Computed values

- Ba2Mg4Sb3As (Cm, #8): PET-OMAD-S (machine-learned potential) E_f -0.81 eV per atom
- CsAu2Zn (R-3m): r²SCAN+rVV10 net magnetic moment μ 0.00 μB per atom
- rock-salt strontium sulfide (Fm-3m, #225): SCAN atomic volume 27.5 Å³ per atom [experimental value: volume 27.26 Å³/atom (diffraction)]
- K3Mg2PCl4 (R-3m, #166): r²SCAN+rVV10 crystal density 2.06 g/cm^3, energy above the lowest-energy combination of other phases 51 meV/atom, cohesive energy Ec 3.39 eV per atom
- cubic PbTiO3 (Pm-3m): PBEsol+U calculated electronic band gap 1.97 eV
- MnB4O5N2 (Imm2, #44): r2SCAN crystal density 3.70 g/cm^3, cohesive energy Ec 6.27 eV per atom
- chalcopyrite silver gallium telluride: r2SCAN calculated electronic band gap 0.76 eV [experimental value: band gap 1.32 eV (chalcopyrite, 298 K, direct)]
- AlB2-type magnesium diboride (P6/mmm, #191), -1.6% (11-20) biaxial strain: r2SCAN minimum optical phonon frequency ω_min at the Γ point (imaginary modes negative) 356.8 cm⁻¹, dimensionless electron–phonon coupling λel-ph 0.636, conduction-electron mean free path at room temperature 20.50 nm [experimental value: unstrained MgB2 (P6/mmm): electron–phonon coupling constant 0.89 (polycrystal, 87.7% dense, by McMillan's formula, McMillan formula with Tc = 39 K)]
- CsCl·3H2O (P-6), gap: G0W0: the Bethe-Salpeter equation (on r²SCAN's bands) S1 exciton binding energy (BSE) 1.998 eV, first bright exciton energy above S1 0.000 meV, splitting between the lowest singlet and the first non-dark singlet 0.000 meV, total oscillator strength f_tot of the first bright exciton 0.22 per nm³, first bright exciton's oscillator strength in its most strongly absorbed polarisation 0.3 per nm³, exciton singlet–triplet splitting 447.4 meV
- magnesium indium selenide (MgIn2Se4) (R-3m, #166): HSE06 calculated electronic band gap 1.36 eV
- aluminum-doped 4H-SiC with a doping concentration of 10^18.4 cm⁻³, annealed at 1200 °C after growth at 1700 °C, an anion share of 1 and a hydrogen pressure of 10^−1 bar: HSE06 defect energies in mass action (remark: hydrogen from H2 or its compound with the anion, whichever gives it the lower chemical potential; in holes, at the solubility limit) log10 of the maximum achievable doping in cm⁻³ 18.47
- diplatinum silicide (Pt2Si) (I4/mmm, #139), -1% (001) biaxial strain: PBEsol basal-plane ρe-ph at room temperature 4.514 μΩ-cm, e-ph resistivity at room temperature (I ∥ c) 3.347 μΩ-cm, dimensionless electron–phonon coupling λel-ph 0.244, conduction-electron mean free path at room temperature 35.96 nm [experimental value: Pt2Si (I4/mmm): resistivity 35.2 μΩ cm (film, 295 K, four-point probe)]
- scandium oxyiodide (ScOI) (C2/m, #12): r²SCAN+D4 closest approach in energy of the top valence band to the next lower band around the VBM 0.01 eV, hole effective mass in the lightest direction 0.29 m₀, hole effective mass in the heaviest direction 39.31 m₀, splitting between the top two valence bands at the VBM 0.04 eV, avg. intralayer hole eff. mass 0.53 m₀
- NbRe3S4Te4 (R3m, #160): PBE calculated electronic band gap 0.00 eV
- Rh2MnSi (Pnma, #62): r2SCAN net magnetic moment μ 0.00 μB per atom
- SnHgS2 (P4mm, #99): rev-vdW-DF2 E_f -0.18 eV per atom
- zinc-blende BeS (F-43m), at 9 GPa: PBE+D4 calculated electronic band gap 2.88 eV [experimental value: BeS (F-43m) at ambient pressure: band gap 5.5 eV]
- KCuHg(CN)3 (R-3m, #166): r²SCAN+rVV10 E_f 0.12 eV per atom
- strontium nitride chloride (Sr2NCl) (R-3m, #166): PBEsol a-axis length 3.853 Å, lattice parameter c 20.95 Å, crystal density 4.155 g/cm^3, mean nearest-neighbour distance 2.721 Å [experimental value: a = 3.889, c = 20.898 Å (diffraction)]
- W2MoReC4 (Pmm2, #25): r2SCAN atomic volume 10.3 Å³ per atom
- LiNi2Si (Fm-3m, #225): SevenNet-0 (machine-learned potential) atomic volume 10.6 Å³ per atom
- KBiO2 (P2/c): r2SCAN calculated electronic band gap 1.79 eV
- copper alloyed with 0.07% zirconium and having 200 nm grains with Σ5(310) boundaries: PBE with saddles Ea for metal self-diffusion in the solute-decorated GB 1.35 eV, residual solute concentration in the matrix 0.013 at%, ΔE_seg -1.63 eV, log₁₀ of the time to failure in hours 6.40
- wurtzite ZnS (P63mc), +0.75% biaxial strain in the (0001) plane: HSE06@PBE calculated electronic band gap 3.47 eV [experimental value: unstrained ZnS (2H, P63mc): band gap 3.91 eV (2 K, gap at Gamma)]
- hcp magnesium (P63/mmc, #194), under 8 GPa pressure: RPBE basal-plane ρλ 10.55 10⁻¹⁶ Ω m², ρ × λ parallel to the c axis 9.051 10⁻¹⁶ Ω m²
- Cs3NbSe4 (I-43m, #217): PBE calculated electronic band gap 1.99 eV
- TiNbB2F2 (P3m1): r²SCAN+rVV10, from the optical spectrum intraband plasma frequency 4.38 eV
- strontium zinc oxide (SrZnO2) (I-42d, #122): PBE atomic volume 14.9 Å³ per atom [experimental value: SrZnO2 (Pnma): volume 13.90 Å³/atom (diffraction)]
- AgBrF (P4/mmm): r²SCAN, for the best-conducting or the mean polarisation lowest plasmon energy for the most conductive or the average polarisation 3.00 eV
- BaIrSb (I41md, #109): r2SCAN E_f -0.65 eV per atom
- GeBiSbS4 (I-4m2, #119): SevenNet-0 (machine-learned potential) (remark: without LO-TO splitting) highest optical phonon frequency at Γ 214 cm⁻¹
- Sc3Rh2Au (P-3m1, #164): PBEsol electronic density of states near the Fermi level (within about 0.4 eV) 0.635 states/eV per atom, modulus of rigidity (Hill average) 40.65 GPa, E_VRH 111.1 GPa, maximum phonon frequency at Γ (simulation cell) 254.4 cm⁻¹, enthalpy of mixing ΔH_mix from the Pm-3m end members ScRh and ScAu 53.7 meV/atom, Poisson's ratio from the Hill-averaged bulk and shear moduli 0.366